Simulation summary

At the HISS+SOC level, K2GaYO4 (#10) shows a calculated minimum direct band gap of 5.234 eV, a Hill shear modulus of 50.85 GPa, an isotropic Young's modulus in the Voigt–Reuss–Hill (VRH) scheme of 131.8 GPa, a Poisson's ratio (Hill) of 0.296, a polycrystalline longitudinal sound velocity of 6.251 km s⁻¹ and a polycrystalline shear wave velocity of 3.364 km s⁻¹.

According to evGW0@r²SCAN, SiZr2TiO8 (Cmm2) has a calculated minimum direct band gap of 4.431 eV.

At the OFR2 level, ScYO4 (#8) shows a calculated minimum direct band gap of 3.622 eV.

When Li3Sb (Fm-3m) is measured, the smallest direct gap is 3.1 eV (film, optical). At the LDA+SOC level, Li3Sb (Fm-3m) shows a calculated minimum direct band gap of 2.049 eV.